Calculated properties

## rhombohedral Ba2N [R-3m, #166], +1% isotropic strain within the (0001) plane
GGA-PBEsol results
volume: 33.9 Å³ per atom
observed: unstrained Ba2N (R-3m): volume 35.03 Å³/atom (293 K, diffraction)